Simulation summary

Hf$_2$CN$_4$ [P-3m1, No. 164], under biaxial strain of +3% in the (0001) plane / PET-OMat-S+D3(BJ) (machine-learned potential) / cell volume per atom: 12.7 Å^3/atom
HgTe [P42/mnm], +0.5% biaxial strain in the (001) plane / HSE / cell volume per atom: 37.7 Å^3/atom [experimental value: unstrained HgTe (F-43m): volume = 33.50 Å³/atom (diffraction)]
Mg$_2$SbAsO$_6$ [Cmcm, No. 63] / r2SCAN+D4 / cell volume per atom: 12.8 Å^3/atom
Sc2Nb7Ni [P4/mmm] / r²SCAN / cell volume per atom: 18.1 Å^3/atom
SnTa$_2$S$_2$Se$_4$ [P3m1, No. 156] / rev-vdW-DF2 / cell volume per atom: 23.0 Å^3/atom
InGeSi [C2/m, No. 12] / r²SCAN / cell volume per atom: 23.8 Å^3/atom
Cd$_3$SnSe$_2$Te$_2$ [Fmm2, No. 42] / HSE / cell volume per atom: 27.1 Å^3/atom
Au3In2GaO6 [C2/m] / SevenNet-l3i5 (machine-learned potential) / cell volume per atom: 14.4 Å^3/atom